Calculations on B2 RuHf with PET-OMAD-S (machine-learned potential) yield a mean linear expansion coefficient α at room temperature of 6.742 ppm/°C, a mean Gruneisen parameter ⟨γ⟩ (300 K) of 1.661, a Cp at room temperature of 47.98 J/(mol K) and a 298.15 K entropy of 67.98 J/(mol K).
With PET-OMAD-S (machine-learned potential), we obtain for WC-type vanadium nitride (VN) (No. 187) a 298.15 K entropy of 21.82 J/(mol K). Measurements on VN (Fm-3m) find a standard entropy of 8.9 cal/(mol K) (298 K, nonstoichiometric compound).
With harmonic phonons (r2SCAN+U, with PBE+U's Born charges), we obtain for CoAs2O6 (No. 162) a S_vib (298 K, r2SCAN+U) of 129.6 J/(mol K), a min ωph(q) over cell-doubling q (r2SCAN+U, < 0 if imaginary) of 89 1/cm, an upper limit over lower limit of the lowest-frequency gap in the r2SCAN+U phonon spectrum (set to 1 without a gap) of 1, a highest Γ-point phonon frequency without LO-TO splitting (r2SCAN+U) of 742 1/cm, a lowest phonon frequency ω_min in r2SCAN+U (negative if imaginary, otherwise set to 0) of 0 1/cm and a lowest optical phonon frequency at Γ from r2SCAN+U (negative if imaginary) of 178 1/cm.
Calculations on rock-salt rubidium chloride (RbCl) (No. 225) with DFT-PBEsol yield a mean linear expansion coefficient α at room temperature of 38.03 ppm/°C, a mean Gruneisen parameter ⟨γ⟩ (300 K) of 1.635, a Cp at room temperature of 51.74 J/(mol K) and a 298.15 K entropy of 95.28 J/(mol K). Experiment gives it a linear thermal expansion coefficient of 36.1 10⁻⁶/K (300 K), a Grüneisen parameter of 0 (NaCl structure, low-temperature limit (T to 0 K)), a heat capacity of 51.21 J/(mol K) (rock-salt, 298 K) and a standard entropy of 95.9 J/(mol K) (298.15 K, evaluated compilation).
With PET-OMAD-S (machine-learned potential), we obtain for ordered Hf0.75Zr0.25N (No. 123) a lowest optical-branch frequency at the BZ center (negative for an imaginary mode) of 103.4 1/cm, a mean linear expansion coefficient α at room temperature of 5.384 ppm/°C, a CTE perpendicular to c at room temperature of 5.811 ppm/°C, a linear thermal expansion coefficient parallel to the c axis at room temperature of 4.531 ppm/°C, a mean Gruneisen parameter ⟨γ⟩ (300 K) of 1.488 and a Cp at room temperature of 39.48 J/(mol K).
Calculations on ordered Ba0.75Sr0.25Te (No. 221) with DFT-PBEsol yield a mean linear expansion coefficient α at room temperature of 15.03 ppm/°C, a mean Gruneisen parameter ⟨γ⟩ (300 K) of 1.470, a Cp at room temperature of 50.14 J/(mol K) and a 298.15 K entropy of 98.66 J/(mol K).
With DFT-PBEsol, we obtain for ordered Sn0.75Ge0.25O2 (No. 71) a mean linear expansion coefficient α at room temperature of 4.472 ppm/°C, a mean Gruneisen parameter ⟨γ⟩ (300 K) of 0.955, a Cp at room temperature of 55.95 J/(mol K) and a 298.15 K entropy of 52.98 J/(mol K).
Calculations on PdNi3Sc4Sb4 (No. 215) with DFT-PBEsol yield a mean linear expansion coefficient α at room temperature of 9.755 ppm/°C, a mean Gruneisen parameter ⟨γ⟩ (300 K) of 1.630, a Cp at room temperature of 284.0 J/(mol K) and a 298.15 K entropy of 371.0 J/(mol K).
With DFT-PBEsol, we obtain for Ru4Al3Si (Im-3m) a mean linear expansion coefficient α at room temperature of 7.994 ppm/°C, a mean Gruneisen parameter ⟨γ⟩ (300 K) of 1.974, a Cp at room temperature of 182.16 J/(mol K) and a 298.15 K entropy of 196.16 J/(mol K).
Calculations on ZrSiO (No. 129) with PET-OMAD-S (machine-learned potential) yield a 298.15 K entropy of 63.03 J/(mol K).
Calculations on Tc3Ti4Zr (No. 123) with a learned potential, harmonic, on a structure that the potential relaxed and DFT didn't yield an upper-to-lower edge frequency ratio of the lowest phonon band gap (machine-learning potential, 1 if no gap) of 1, an EZP (ML potential) of 34.4 meV atom⁻¹ and a harmonic lattice entropy at 298 K from ML force field phonons of 239.2 J/(mol K).
With DFT-PBEsol, we obtain for ordered Na0.25Li1.75Se (No. 215) a mean linear expansion coefficient α at room temperature of 24.37 ppm/°C, a mean Gruneisen parameter ⟨γ⟩ (300 K) of 1.249, a Cp at room temperature of 68.37 J/(mol K) and a 298.15 K entropy of 81.09 J/(mol K).